First-principles data

Calculations on CoCuGa2 in P4/mmm with r2SCAN yield an energy above the ground-state hull of 78 meV atom⁻¹, an E_coh of 3.67 eV per atom, a density of states at the Fermi level of 0.24 per eV per atom, a γ_band of 2.24 mJ/(mol K²) and a density ρ of 8.73 g/cm^3.

Calculations on Hf5Ti5Si6 in Amm2 with r2SCAN yield an energy above the ground-state hull of 3 meV atom⁻¹, an E_coh of 6.05 eV per atom, a density of states at the Fermi level of 0.42 per eV per atom, a γ_band of 15.7 mJ/(mol K²), a density ρ of 8.09 g/cm^3 and an energy of formation including the spin-orbit interaction of -0.853 eV per atom.

Calculations on Zr4RuPd in Cmmm with r2SCAN yield an energy above the ground-state hull of 38 meV atom⁻¹, an E_coh of 5.97 eV per atom, a density of states at the Fermi level of 0.73 per eV per atom, a γ_band of 10.38 mJ/(mol K²) and a density ρ of 8.11 g/cm^3.

With r2SCAN, we obtain for AlCaNi₂ in P6₃/mmc an energy above the ground-state hull of 41 meV atom⁻¹, an E_coh of 4.10 eV per atom, a density of states at the Fermi level of 0.58 per eV per atom, a γ_band of 5.48 mJ/(mol K²) and a density ρ of 4.25 g/cm^3.

Calculations on FePt₆Ru in C2/m with r2SCAN yield an energy above the ground-state hull of 63 meV atom⁻¹, an E_coh of 5.75 eV per atom, a density of states at the Fermi level of 0.81 per eV per atom, a γ_band of 15.20 mJ/(mol K²), a density ρ of 18.6 g/cm^3 and an energy of formation including the spin-orbit interaction of -0.104 eV per atom.

With r2SCAN, we obtain for Ni9AlSn2 in P4/mmm an energy above the ground-state hull of 11 meV atom⁻¹, an E_coh of 4.55 eV per atom, a density of states at the Fermi level of 0.50 per eV per atom, a γ_band of 14.0 mJ/(mol K²), a density ρ of 9.12 g/cm^3 and an energy of formation including the spin-orbit interaction of -0.219 eV per atom.

With r2SCAN, we obtain for InNb₆Zn in Cmmm an energy above the ground-state hull of 49 meV atom⁻¹, an E_coh of 5.35 eV per atom, a density of states at the Fermi level of 0.64 per eV per atom, a γ_band of 12.00 mJ/(mol K²) and a density ρ of 8.58 g/cm^3.

Calculations on IrSi₂Y₃ in Pnma with r2SCAN yield an energy above the ground-state hull of 35 meV atom⁻¹, an E_coh of 5.73 eV per atom, a density of states at the Fermi level of 0.49 per eV per atom, a γ_band of 6.96 mJ/(mol K²), a density ρ of 6.27 g/cm^3 and an energy of formation including the spin-orbit interaction of -0.926 eV per atom.

With r2SCAN, we obtain for B₂Cr₂Ir in Immm an energy above the ground-state hull of 100 meV atom⁻¹, an E_coh of 5.57 eV per atom, a density of states at the Fermi level of 0.46 per eV per atom, a γ_band of 5.45 mJ/(mol K²), a density ρ of 9.99 g/cm^3 and an energy of formation including the spin-orbit interaction of -0.273 eV per atom.

With r2SCAN, we obtain for ScCu6Ga6 in Immm an energy above the ground-state hull of 0.0 meV atom⁻¹, an E_coh of 3.69 eV per atom, a density of states at the Fermi level of 0.23 per eV per atom, a γ_band of 7.2 mJ/(mol K²) and a density ρ of 7.76 g/cm^3.

Calculations on CuGaGe₂Y₂ in Pmm2 with r2SCAN yield an energy above the ground-state hull of 0.0 meV atom⁻¹, an E_coh of 4.56 eV per atom, a density of states at the Fermi level of 0.38 per eV per atom, a γ_band of 5.40 mJ/(mol K²) and a density ρ of 6.33 g/cm^3.

Calculations on Cu₂GaSc₃ in P-3m1 with r2SCAN yield an energy above the ground-state hull of 7 meV atom⁻¹, an E_coh of 4.20 eV per atom, a density of states at the Fermi level of 0.68 per eV per atom, a γ_band of 9.54 mJ/(mol K²) and a density ρ of 5.22 g/cm^3.

Calculations on In₅RuY in P4/mmm with r2SCAN yield an energy above the ground-state hull of 1 meV atom⁻¹, an E_coh of 3.60 eV per atom, a density of states at the Fermi level of 0.38 per eV per atom, a γ_band of 6.30 mJ/(mol K²) and a density ρ of 7.92 g/cm^3.

Calculations on CuGa₃Sr in Cmcm with r2SCAN yield an energy above the ground-state hull of 5 meV atom⁻¹, an E_coh of 3.27 eV per atom, a density of states at the Fermi level of 0.34 per eV per atom, a γ_band of 4.00 mJ/(mol K²) and a density ρ of 6.10 g/cm^3.

Calculations on Rh3InSnSe2 in R-3m with r2SCAN yield an energy above the ground-state hull of 27 meV atom⁻¹, an E_coh of 4.36 eV per atom, a density of states at the Fermi level of 0.20 per eV per atom, a γ_band of 3.36 mJ/(mol K²), a density ρ of 8.86 g/cm^3 and an energy of formation including the spin-orbit interaction of -0.490 eV per atom.

With r2SCAN, we obtain for NiCu4Zn3 in C2/m an energy above the ground-state hull of 58 meV atom⁻¹, an E_coh of 3.15 eV per atom, a density of states at the Fermi level of 0.31 per eV per atom, a γ_band of 5.84 mJ/(mol K²) and a density ρ of 8.81 g/cm^3.

Calculations on plutonium sesquicarbide (Pu₂C₃) in I-43d with r2SCAN yield an energy above the ground-state hull of 0.0 meV atom⁻¹, an E_coh of 6.15 eV per atom, a density of states at the Fermi level of 0.53 per eV per atom, a γ_band of 6.30 mJ/(mol K²), a density ρ of 12.22 g/cm^3 and an energy of formation including the spin-orbit interaction of -0.300 eV per atom. Experiment gives Pu2C3 (I-43d) a cohesive energy of 6.15 eV per atom (cubic, atomization energy from thermochemical data at 298 K), a Sommerfeld coefficient of 90 mJ/(mol K²) (from 6.3 to 20 K, from the heat capacity, on a polycrystal), a density of 12.7 g/cm³ (body-centred cubic) and a formation enthalpy of -149.4 kJ/mol (298 K).

Calculations on Cr₃Ir₅ in Amm2 with r2SCAN yield an energy above the ground-state hull of 7 meV atom⁻¹, an E_coh of 6.00 eV per atom, a density of states at the Fermi level of 0.61 per eV per atom, a γ_band of 11.52 mJ/(mol K²), a density ρ of 16.96 g/cm^3 and an energy of formation including the spin-orbit interaction of -0.243 eV per atom.

With r2SCAN, we obtain for Fe₆HoSn₆ in Immm an energy above the ground-state hull of 64 meV atom⁻¹, a density of states at the Fermi level of 0.38 per eV per atom, a γ_band of 11.6 mJ/(mol K²), a density ρ of 8.89 g/cm^3 and a total magnetization excluding 4f moments of 0.00 μB per formula unit.

Calculations on InLaMgSn in Pmmm with r2SCAN yield an energy above the ground-state hull of 81 meV atom⁻¹, an E_coh of 3.38 eV per atom, a density of states at the Fermi level of 0.44 per eV per atom, a γ_band of 4.12 mJ/(mol K²), a density ρ of 6.13 g/cm^3 and an energy of formation including the spin-orbit interaction of -0.557 eV per atom.

Calculations on Ag2AlSnSe4 in I-4 with r²SCAN+rVV10 yield an energy above the ground-state hull of 106 meV atom⁻¹, an E_coh of 3.47 eV per atom, a density of states at the Fermi level of 0.33 per eV per atom, a γ_band of 6.16 mJ/(mol K²), a density ρ of 5.23 g/cm^3 and an energy of formation including the spin-orbit interaction of -0.425 eV per atom.

Calculations on TmFe4B in P6/mmm with r2SCAN yield an energy above the ground-state hull of 21 meV atom⁻¹, a density of states at the Fermi level of 0.37 per eV per atom, a γ_band of 5.22 mJ/(mol K²), a density ρ of 8.70 g/cm^3 and a total magnetization excluding 4f moments of 8.37 μB per formula unit.

With r2SCAN, we obtain for KPdSn in C2/m an energy above the ground-state hull of 0.0 meV atom⁻¹, an E_coh of 3.18 eV per atom, a density of states at the Fermi level of 0.23 per eV per atom, a γ_band of 1.62 mJ/(mol K²), a density ρ of 4.93 g/cm^3 and an energy of formation including the spin-orbit interaction of -0.439 eV per atom.

Calculations on CaGe₃ in R-3m with r2SCAN yield an energy above the ground-state hull of 204 meV atom⁻¹, an E_coh of 3.65 eV per atom, a density of states at the Fermi level of 0.38 per eV per atom, a γ_band of 3.60 mJ/(mol K²) and a density ρ of 5.13 g/cm^3. As measured, CaGe3 (I4/mmm) has a Sommerfeld coefficient of 6.32 mJ/(mol K²) (from the heat capacity).

With r2SCAN, we obtain for Ta4VGe3 in I4/mcm an energy above the ground-state hull of 10 meV atom⁻¹, an E_coh of 6.44 eV per atom, a density of states at the Fermi level of 0.35 per eV per atom, a γ_band of 6.64 mJ/(mol K²), a density ρ of 13 g/cm^3 and an energy of formation including the spin-orbit interaction of -0.427 eV per atom.

With r²SCAN+rVV10, we obtain for EuGdLiTe₃ in C2/m an energy above the ground-state hull of 26 meV atom⁻¹, an E_coh of 4.27 eV per atom, a density of states at the Fermi level of 0.19 per eV per atom, a γ_band of 2.70 mJ/(mol K²), a density ρ of 6.30 g/cm^3 and an energy of formation including the spin-orbit interaction of -1.625 eV per atom.

With r2SCAN, we obtain for BiPt₄Sr in F-43m an energy above the ground-state hull of 101 meV atom⁻¹, an E_coh of 4.98 eV per atom, a density of states at the Fermi level of 0.78 per eV per atom, a γ_band of 11.10 mJ/(mol K²), a density ρ of 15.33 g/cm^3 and an energy of formation including the spin-orbit interaction of -0.454 eV per atom.

With r2SCAN, we obtain for Ba₂Cu₃In in Fmmm an energy above the ground-state hull of 141 meV atom⁻¹, an E_coh of 3.10 eV per atom, a density of states at the Fermi level of 0.69 per eV per atom, a γ_band of 9.72 mJ/(mol K²) and a density ρ of 5.77 g/cm^3.

With r2SCAN, we obtain for CoFeRh₂ in P4/mmm an energy above the ground-state hull of 14 meV atom⁻¹, an E_coh of 5.19 eV per atom, a density of states at the Fermi level of 0.57 per eV per atom, a γ_band of 5.36 mJ/(mol K²) and a density ρ of 10.1 g/cm^3.

With r2SCAN, we obtain for BaPPt in P-6m2 an energy above the ground-state hull of 73 meV atom⁻¹, an E_coh of 4.89 eV per atom, a density of states at the Fermi level of 0.45 per eV per atom, a γ_band of 3.15 mJ/(mol K²), a density ρ of 8.30 g/cm^3 and an energy of formation including the spin-orbit interaction of -1.166 eV per atom. Experimentally, BaPPt (P213) has a Sommerfeld coefficient of 2.7 mJ/(mol K²) (from 2.0 to 3.2 K, from the heat capacity, on a polycrystal).

Calculations on AuBa₂ in P-3m1 with r²SCAN+rVV10 yield an energy above the ground-state hull of 19 meV atom⁻¹, an E_coh of 3.26 eV per atom, a density of states at the Fermi level of 0.83 per eV per atom, a γ_band of 5.88 mJ/(mol K²), a density ρ of 5.34 g/cm^3 and an energy of formation including the spin-orbit interaction of -0.504 eV per atom.

Calculations on Mo₆NbW₅ in Immm with r2SCAN yield an energy above the ground-state hull of 0.0 meV atom⁻¹, an E_coh of 6.72 eV per atom, a density of states at the Fermi level of 0.44 per eV per atom, a γ_band of 12.5 mJ/(mol K²), a density ρ of 13.82 g/cm^3 and an energy of formation including the spin-orbit interaction of -0.038 eV per atom.